{"compound": "MgCd4O5", "space_group": "I-4", "method": "r2SCAN", "bulk modulus [GPa]": 111}
{"compound": "TaNbVMo", "space_group": "Imm2", "method": "r2SCAN", "bulk modulus [GPa]": 191}
{"compound": "MnB4 (manganese tetraboride)", "space_group": "P21/c", "method": "BLYP, Reuss's bound, as under hydrostatic pressure", "bulk modulus [GPa]": 234, "expt.": "bulk modulus = 254 GPa (monoclinic, Peierls-distorted, synchrotron powder X-ray diffraction in diamond anvil cell)"}
{"compound": "BaSrMnS3", "space_group": "Pnma", "method": "r²SCAN+rVV10", "bulk modulus [GPa]": 51}
{"compound": "BaGeSb2", "space_group": "I-42d", "method": "r2SCAN", "bulk modulus [GPa]": 32}
{"compound": "Ag2Te3O8", "space_group": "P-1", "method": "r2SCAN", "bulk modulus [GPa]": 50}
{"compound": "CsH3P2O6", "space_group": "P-1", "method": "r2SCAN", "bulk modulus [GPa]": 20}
{"compound": "AgSn2GeAs4", "space_group": "I-42m", "method": "r²SCAN+rVV10", "bulk modulus [GPa]": 56}
{"compound": "La3Sb5O12", "space_group": "I-43m", "method": "r2SCAN", "bulk modulus [GPa]": 58}
{"compound": "InGaBP3", "space_group": "Cm", "method": "PET-MAD-S 1.6 (machine-learned potential)", "bulk modulus [GPa]": 92}
{"compound": "MgCoCrO4", "space_group": "P4122", "method": "r2SCAN", "bulk modulus [GPa]": 193}
{"compound": "Li4CaAs2", "space_group": "R-3m", "method": "r2SCAN", "bulk modulus [GPa]": 42}
{"compound": "HfTa5C4", "space_group": "C2/m", "method": "r2SCAN", "bulk modulus [GPa]": 263}
{"compound": "ZrGeTe", "space_group": "P4/nmm", "method": "r²SCAN+D4", "bulk modulus [GPa]": 47}
{"compound": "Sr2Ir2InSi", "space_group": "P4mm", "method": "PBEsol", "bulk modulus [GPa]": 54}
{"compound": "As2S2Se", "space_group": "R-3m", "method": "PET-OMat-S+D3(BJ) (machine-learned potential)", "bulk modulus [GPa]": 32}